First-principles data

At the AM05 level, Co2PtNi3 (P3m1) ((0001) biaxial strain, ε = -3.6%) shows a calculated bandgap of 0.00 eV.
At the GW (G₀W₀@r2SCAN) level, C2ONSF (Pca2_1) shows a calculated bandgap of 6.84 eV.
At the HSE06 level, CsK2VF6 (P2_1/c) shows a calculated bandgap of 3.71 eV.
As measured, BaV2O5(SeO3) (Pnma) has a band gap of 2.13 eV (powder, UV-vis diffuse reflectance). At the PBEsol with its own U and V level, BaV2O5(SeO3) (Pnma) (structure relaxed at the r²SCAN level) shows a calculated bandgap of 3.14 eV.
According to PBEsol, Hg3SSeTe (P3m1) has a calculated bandgap of 0.00 eV.
According to r2SCAN+rVV10, Rb4La3AcTe8 (R-3m) has a calculated bandgap of 1.99 eV.
According to HSE06, americium dibromide (AmBr2) (Pnma) has a calculated bandgap of 2.27 eV.
According to HSE06, zirconium nitride fluoride (ZrNF) (P2_1/m) has a calculated bandgap of 3.01 eV.
At the GW (G₀W₀@r2SCAN) level, Na2Sm2Ti3O10 (I4/mmm) (remark: 4f levels left out) shows a calculated bandgap of 4.15 eV.
At the r2SCAN level, LaGeF7 (P2_1/c) shows a calculated bandgap of 7.24 eV.
At the rev-vdW-DF2 level, Ti4CN2 (I4/mmm) shows a calculated bandgap of 0.00 eV.
At the r2SCAN level, Ti2Pd2NiCuZn2 (P-4m2) shows a calculated bandgap of 0.00 eV.